Calculated properties

r2SCAN with HSE06 band edges predicts that a vacant Ag site (Va_{Ag}) in Ag₂Ti₄O₉ (C2/m) (Wyckoff 4i, x = 0.02, y = 0, z = 0.38, at equilibrium with the decomposition phases) (remark: further charges may be stable) has a formation energy with Fermi level at valence band top (charge 0) of 0.68 eV and a formation energy with Fermi level at valence band top (charge -1) of 1.44 eV.

HSE06 fit to orders, Monte Carlo predicts that Na₂MnO₃ (C2/m) (transition: Néel) has a Néel temperature by the fit to orders in HSE06 of 32 K.

Measurements on Na2AuSb (Cmcm) find a volume of 25.62 Å³/atom (diffraction). r2SCAN+rVV10 predicts that Na₂AuSb (Cmcm) has a volume of 25.1 Å³/atom.

r2SCAN+rVV10 gives P63/mmc MnTe(10-12) on Immm CsO(011) a work of separation of 0.31 J/m², a shortest distance across of 3.92 Å and an interface dipole of 2.11 eV.

r2SCAN meta-GGA predicts that Fe₃Pt₂ (P4/mmm) has a sizes of spin moments (with spin-orbit coupling, Pt) of 0.43 μB and a net spin moment (with spin-orbit coupling) of 9.99 μB per formula unit.

r2SCAN+rVV10 gives non-crystalline antimony-selenium (27 at.% Sb and 73 at.% Se) a harmonic heat capacity (100 K) of 0.209 J/(g K), a harmonic heat capacity (150 K) of 0.240 J/(g K), a harmonic heat capacity (200 K) of 0.254 J/(g K), a harmonic heat capacity (250 K) of 0.261 J/(g K), a harmonic heat capacity (300 K) of 0.266 J/(g K) and a harmonic heat capacity (400 K) of 0.270 J/(g K).

DD-RSH-CAM predicts that C replacing As (C_{As}) in ordered CdGe₀.₅Si₀.₅As₂ (I4̄) has a transition level above valence band (0/-1) of 0.02 eV and a transition level below conduction band (0/-1) of 1.08 eV.

r2SCAN meta-GGA predicts that GePS (Pnma) has a formation energy of -0.16 eV/atom.

r2SCAN+rVV10 predicts that non-crystalline Ta₂₁.₃Si₇.₂Al₁.₅O₇₀ (remark: a learned potential made the glass) has a density of 5.95 g/cm³.

r2SCAN meta-GGA predicts that YMgPd5Si2 (P4/mmm) has a formation energy of -0.76 eV/atom.

r2SCAN+rVV10 with HSE06 band edges gives Cr replacing Zn (Cr_{Zn}) in Sr₂ZnP₂ (Cmc2₁) (at the allowed chemical potentials that minimize its formation energy) a formation energy with Fermi level in mid gap of 0.45 eV.

r2SCAN meta-GGA predicts that Rb substituting for K in Cs2KRhF6 (Fm-3m) (1 in 4) has a calculated widest gap near the Fermi level of 2.660 eV and a calculated gap between filled and empty levels of 2.660 eV.

r2SCAN+rVV10 predicts that CaMgIn2Cl6 (R-3) has a mean Bader basin volume (Ca) of 12.8 Å³, a mean Bader basin volume (Mg) of 5.4 Å³, a mean Bader basin volume (In) of 30.8 Å³ and a mean Bader basin volume (Cl) of 30.7 Å³.

r2SCAN meta-GGA gives HfPd₂Pt (I4/mmm) a plasma frequency of 4.43 eV, a rms Fermi velocity of 6.06 ×10⁵ m/s, a resistivity times mean free path of 16.2 ×10⁻¹⁶ Ω m², a lowest plasma frequency of 3.95 eV, a highest plasma frequency of 5.26 eV and a resistivity times mean free path along best axis of 12.5 ×10⁻¹⁶ Ω m².

HSE06 hybrid DFT gives S on Hg's site in HgZnS2 (Cm) (site 2a at 0 0 0) (remark: further charges may be stable) a transition level above valence band (+1/0) of 0.62 eV and a transition level below conduction band (+1/0) of 0.90 eV.

r2SCAN+rVV10 predicts that GaGeSb (P3̄m1) (evaluated at temperature T = 600 K) (remark: metallic, and in good metals electrons carry most of the heat; the lattice part leaves out scattering by electrons, so may be too high) has a lattice thermal conductivity (a) of 11 W/(m K), a lattice thermal conductivity (b) of 11 W/(m K) and a lattice thermal conductivity (c) of 9.5 W/(m K).